DFT results

We ran r²SCAN+U on monoclinic ferrous orthotitanate [C2/c, no. 15] and found that its formation energy from the elements is -2.24 eV atom⁻¹. Experiment gives Fe2TiO4 (alloy, Fd-3m) a formation enthalpy of -1491 kJ/mol, or -2.207 eV/atom (298.15 K, assessed from experimental phase-equilibrium data).